With r2SCAN+U+rVV10, we obtain for CrRhBr6 [C2, No. 5] (at 600 K) an a-axis lattice thermal conductivity of 2.8 W m⁻¹ K⁻¹, a lattice thermal conductivity along the b axis of 2.7 W m⁻¹ K⁻¹ and a lattice thermal conductivity along the c axis of 0.70 W m⁻¹ K⁻¹.

With r2SCAN+U, we obtain for Mg2ZnMnO4 [I-42m, No. 121] (at 600 K) an a-axis lattice thermal conductivity of 18 W m⁻¹ K⁻¹, a lattice thermal conductivity along the b axis of 18 W m⁻¹ K⁻¹ and a lattice thermal conductivity along the c axis of 13 W m⁻¹ K⁻¹.

With r2SCAN, we obtain for zircon-type SmAsO4 (at 600 K) a κ_L of 5.3 W m⁻¹ K⁻¹, a lattice thermal conductivity κ_pure of isotopically pure material of 5.4 W m⁻¹ K⁻¹, a κ_lat (grain size 100 nm) of 4.2 W m⁻¹ K⁻¹, a phonon thermal diffusivity of 2.0 mm²/s, a C_V per unit volume of 2.73 MJ/(m³ K) and a mode-heat-capacity-weighted average anharmonic linewidth as a percentage of frequency of 3.0.

With r2SCAN+rVV10, we obtain for Ag2ZnSnTe3S [Cm] (at 300 K) an a-axis lattice thermal conductivity of 1.2 W m⁻¹ K⁻¹, a lattice thermal conductivity along the b axis of 1.0 W m⁻¹ K⁻¹ and a lattice thermal conductivity along the c axis of 0.90 W m⁻¹ K⁻¹.

With r2SCAN+rVV10, we obtain for CdSnAsP [I2_12_12_1, No. 24] (at 300 K) an a-axis lattice thermal conductivity of 10 W m⁻¹ K⁻¹, a lattice thermal conductivity along the b axis of 11 W m⁻¹ K⁻¹ and a lattice thermal conductivity along the c axis of 10 W m⁻¹ K⁻¹.

Calculations on La(CN2)Br [P21/m] (at 600 K) with r2SCAN yield a κ_L of 1.9 W m⁻¹ K⁻¹, a lattice thermal conductivity κ_pure of isotopically pure material of 1.9 W m⁻¹ K⁻¹, a κ_lat (grain size 100 nm) of 1.7 W m⁻¹ K⁻¹, a phonon thermal diffusivity of 0.91 mm²/s, a C_V per unit volume of 2.12 MJ/(m³ K) and a mode-heat-capacity-weighted average anharmonic linewidth as a percentage of frequency of 4.8.

With r2SCAN+U, we obtain for VO [Pmmn, No. 59] (at 600 K) an a-axis lattice thermal conductivity of 31 W m⁻¹ K⁻¹, a lattice thermal conductivity along the b axis of 26 W m⁻¹ K⁻¹ and a lattice thermal conductivity along the c axis of 23 W m⁻¹ K⁻¹.

Calculations on antifluorite Na2S [Fm-3m] (at 300 K) with r2SCAN yield a κ_L of 7.0 W m⁻¹ K⁻¹, a lattice thermal conductivity κ_pure of isotopically pure material of 7.0 W m⁻¹ K⁻¹, a κ_lat (grain size 100 nm) of 5.2 W m⁻¹ K⁻¹, a phonon thermal diffusivity of 4.2 mm²/s, a C_V per unit volume of 1.69 MJ/(m³ K) and a mode-heat-capacity-weighted average anharmonic linewidth as a percentage of frequency of 2.4.

Calculations on MgHgZn2Se4 [I-42m] (at 300 K) with r2SCAN+rVV10 yield an a-axis lattice thermal conductivity of 2.6 W m⁻¹ K⁻¹, a lattice thermal conductivity along the b axis of 2.6 W m⁻¹ K⁻¹ and a lattice thermal conductivity along the c axis of 2.0 W m⁻¹ K⁻¹.

With r2SCAN, we obtain for MnPtPaO6 [C2/c] (at 600 K) an a-axis lattice thermal conductivity of 3.4 W m⁻¹ K⁻¹, a lattice thermal conductivity along the b axis of 2.3 W m⁻¹ K⁻¹ and a lattice thermal conductivity along the c axis of 2.5 W m⁻¹ K⁻¹.

Calculations on Co2FeSnO6 [R3, No. 146] (at 300 K) with r2SCAN+U yield a κ_L of 14 W m⁻¹ K⁻¹, a lattice thermal conductivity κ_pure of isotopically pure material of 15 W m⁻¹ K⁻¹, a κ_lat (grain size 100 nm) of 7.3 W m⁻¹ K⁻¹, a phonon thermal diffusivity of 4.8 mm²/s, a C_V per unit volume of 3.02 MJ/(m³ K) and a mode-heat-capacity-weighted average anharmonic linewidth as a percentage of frequency of 1.3.

With r2SCAN, we obtain for Na3Ca3AlP4 [P63mc] (at 300 K) a κ_L of 1.9 W m⁻¹ K⁻¹, a lattice thermal conductivity κ_pure of isotopically pure material of 1.9 W m⁻¹ K⁻¹, a κ_lat (grain size 100 nm) of 1.4 W m⁻¹ K⁻¹, a phonon thermal diffusivity of 1.2 mm²/s, a C_V per unit volume of 1.64 MJ/(m³ K) and a mode-heat-capacity-weighted average anharmonic linewidth as a percentage of frequency of 2.7.

With r2SCAN+U, we obtain for TiVO4 [Pmn21] (at 600 K) an a-axis lattice thermal conductivity of 6.7 W m⁻¹ K⁻¹, a lattice thermal conductivity along the b axis of 7.0 W m⁻¹ K⁻¹ and a lattice thermal conductivity along the c axis of 3.8 W m⁻¹ K⁻¹.

With r2SCAN, we obtain for BaAl2P2 [P2_1/c, No. 14] (at 600 K) a κ_L of 1.7 W m⁻¹ K⁻¹, a lattice thermal conductivity κ_pure of isotopically pure material of 1.7 W m⁻¹ K⁻¹, a κ_lat (grain size 100 nm) of 1.2 W m⁻¹ K⁻¹, a phonon thermal diffusivity of 1.0 mm²/s, a C_V per unit volume of 1.65 MJ/(m³ K) and a mode-heat-capacity-weighted average anharmonic linewidth as a percentage of frequency of 2.9.

Calculations on HfNI [R-3m] (at 300 K) with r2SCAN+rVV10 yield an a-axis lattice thermal conductivity of 20 W m⁻¹ K⁻¹, a lattice thermal conductivity along the b axis of 20 W m⁻¹ K⁻¹ and a lattice thermal conductivity along the c axis of 1.3 W m⁻¹ K⁻¹.

With r2SCAN, we obtain for GaAlS3 [Cc, No. 9] (at 600 K) an a-axis lattice thermal conductivity of 3.8 W m⁻¹ K⁻¹, a lattice thermal conductivity along the b axis of 3.0 W m⁻¹ K⁻¹ and a lattice thermal conductivity along the c axis of 4.8 W m⁻¹ K⁻¹.

With r2SCAN, we obtain for SrSc2S4 [Pnma] (at 600 K) an a-axis lattice thermal conductivity of 1.5 W m⁻¹ K⁻¹, a lattice thermal conductivity along the b axis of 3.0 W m⁻¹ K⁻¹ and a lattice thermal conductivity along the c axis of 1.5 W m⁻¹ K⁻¹.

With r2SCAN+rVV10, we obtain for SrAs [P-62m, No. 189] (at 300 K) an a-axis lattice thermal conductivity of 4.4 W m⁻¹ K⁻¹, a lattice thermal conductivity along the b axis of 4.4 W m⁻¹ K⁻¹ and a lattice thermal conductivity along the c axis of 4.5 W m⁻¹ K⁻¹.

Calculations on Ba2AlRuO6 [R-3m, No. 166] (at 600 K) with r2SCAN yield a κ_L of 2.8 W m⁻¹ K⁻¹, a lattice thermal conductivity κ_pure of isotopically pure material of 2.8 W m⁻¹ K⁻¹, a κ_lat (grain size 100 nm) of 2.4 W m⁻¹ K⁻¹, a phonon thermal diffusivity of 0.95 mm²/s, a C_V per unit volume of 2.97 MJ/(m³ K) and a mode-heat-capacity-weighted average anharmonic linewidth as a percentage of frequency of 4.0.

Calculations on WSe2 [P-6m2] (at 300 K) with r2SCAN+rVV10 yield an a-axis lattice thermal conductivity of 57 W m⁻¹ K⁻¹, a lattice thermal conductivity along the b axis of 57 W m⁻¹ K⁻¹ and a lattice thermal conductivity along the c axis of 1.4 W m⁻¹ K⁻¹. When WSe2 (P63/mmc) is measured, the thermal conductivity is 40 W/(m K) (in the basal plane, 295 K, time-domain thermoreflectance). When WSe2 (phase not stated) is measured, the thermal conductivity is 0.05 W/(m K) (along c, record low value, not typical of bulk crystal).

Calculations on KSmF4 [Pnma, No. 62] (at 600 K) with r2SCAN yield a κ_L of 1.6 W m⁻¹ K⁻¹, a lattice thermal conductivity κ_pure of isotopically pure material of 1.6 W m⁻¹ K⁻¹, a κ_lat (grain size 100 nm) of 1.4 W m⁻¹ K⁻¹, a phonon thermal diffusivity of 0.58 mm²/s, a C_V per unit volume of 2.76 MJ/(m³ K) and a mode-heat-capacity-weighted average anharmonic linewidth as a percentage of frequency of 7.1.

Calculations on Cu2MgSiSe3S [Cm, No. 8] (at 600 K) with r2SCAN yield a κ_L of 2.1 W m⁻¹ K⁻¹, a lattice thermal conductivity κ_pure of isotopically pure material of 2.1 W m⁻¹ K⁻¹, a κ_lat (grain size 100 nm) of 1.3 W m⁻¹ K⁻¹, a phonon thermal diffusivity of 1.1 mm²/s, a C_V per unit volume of 1.92 MJ/(m³ K) and a mode-heat-capacity-weighted average anharmonic linewidth as a percentage of frequency of 6.4.

With r2SCAN, we obtain for CaLu2O4 [Cmcm, No. 63] (at 600 K) a κ_L of 3.4 W m⁻¹ K⁻¹, a lattice thermal conductivity κ_pure of isotopically pure material of 3.4 W m⁻¹ K⁻¹, a κ_lat (grain size 100 nm) of 2.9 W m⁻¹ K⁻¹, a phonon thermal diffusivity of 1.1 mm²/s, a C_V per unit volume of 2.95 MJ/(m³ K) and a mode-heat-capacity-weighted average anharmonic linewidth as a percentage of frequency of 5.0.

Calculations on MgBe2P2 [P-3m1] (at 600 K) with r2SCAN yield an a-axis lattice thermal conductivity of 6.6 W m⁻¹ K⁻¹, a lattice thermal conductivity along the b axis of 6.6 W m⁻¹ K⁻¹ and a lattice thermal conductivity along the c axis of 4.9 W m⁻¹ K⁻¹.

Calculations on RbDyS2 [R-3m, No. 166] (at 300 K) with r2SCAN+rVV10 yield an a-axis lattice thermal conductivity of 5.5 W m⁻¹ K⁻¹, a lattice thermal conductivity along the b axis of 5.5 W m⁻¹ K⁻¹ and a lattice thermal conductivity along the c axis of 3.0 W m⁻¹ K⁻¹.

With r2SCAN+rVV10, we obtain for AsP [R-3m, No. 166] (at 300 K) (remark: metallic, and in good metals electrons carry most of the heat; the lattice part leaves out scattering by electrons, so may be too high) a κ_L of 21 W m⁻¹ K⁻¹, a lattice thermal conductivity κ_pure of isotopically pure material of 21 W m⁻¹ K⁻¹, a κ_lat (grain size 100 nm) of 13 W m⁻¹ K⁻¹, a phonon thermal diffusivity of 11 mm²/s, a C_V per unit volume of 1.84 MJ/(m³ K) and a mode-heat-capacity-weighted average anharmonic linewidth as a percentage of frequency of 0.60.

Calculations on hexagonal Mn3Sn [P6_3/mmc, No. 194] (at 600 K) with r2SCAN (remark: metallic, and in good metals electrons carry most of the heat; the lattice part leaves out scattering by electrons, so may be too high) yield a κ_L of 2.6 W m⁻¹ K⁻¹, a lattice thermal conductivity κ_pure of isotopically pure material of 2.6 W m⁻¹ K⁻¹, a κ_lat (grain size 100 nm) of 2.3 W m⁻¹ K⁻¹, a phonon thermal diffusivity of 1.1 mm²/s, a C_V per unit volume of 2.48 MJ/(m³ K) and a mode-heat-capacity-weighted average anharmonic linewidth as a percentage of frequency of 2.4.

With r2SCAN, we obtain for Cu3TaSe3S [R3m] (at 300 K) an a-axis lattice thermal conductivity of 5.2 W m⁻¹ K⁻¹, a lattice thermal conductivity along the b axis of 5.2 W m⁻¹ K⁻¹ and a lattice thermal conductivity along the c axis of 4.9 W m⁻¹ K⁻¹.

Calculations on RhSbS [Pca2_1, No. 29] (at 300 K) with r2SCAN yield an a-axis lattice thermal conductivity of 19 W m⁻¹ K⁻¹, a lattice thermal conductivity along the b axis of 17 W m⁻¹ K⁻¹ and a lattice thermal conductivity along the c axis of 21 W m⁻¹ K⁻¹.

Calculations on AgCr3O8 [C2/m, No. 12] (at 600 K) with r2SCAN+U yield a κ_L of 1.5 W m⁻¹ K⁻¹, a lattice thermal conductivity κ_pure of isotopically pure material of 1.5 W m⁻¹ K⁻¹, a κ_lat (grain size 100 nm) of 1.4 W m⁻¹ K⁻¹, a phonon thermal diffusivity of 0.54 mm²/s, a C_V per unit volume of 2.80 MJ/(m³ K) and a mode-heat-capacity-weighted average anharmonic linewidth as a percentage of frequency of 6.0.

Calculations on AuGaSe2 [P4_2/m, No. 84] (at 300 K) with r2SCAN+rVV10 yield a κ_L of 2.5 W m⁻¹ K⁻¹, a lattice thermal conductivity κ_pure of isotopically pure material of 2.5 W m⁻¹ K⁻¹, a κ_lat (grain size 100 nm) of 1.8 W m⁻¹ K⁻¹, a phonon thermal diffusivity of 1.8 mm²/s, a C_V per unit volume of 1.38 MJ/(m³ K) and a mode-heat-capacity-weighted average anharmonic linewidth as a percentage of frequency of 1.5.

With r2SCAN, we obtain for SmPO4 [P6_422, No. 181] (at 300 K) an a-axis lattice thermal conductivity of 3.5 W m⁻¹ K⁻¹, a lattice thermal conductivity along the b axis of 3.5 W m⁻¹ K⁻¹ and a lattice thermal conductivity along the c axis of 6.1 W m⁻¹ K⁻¹. Experiment gives SmPO4 (P21/c) a thermal conductivity of 2.87 W/(m K) (polycrystal, 298 K, from thermal diffusivity).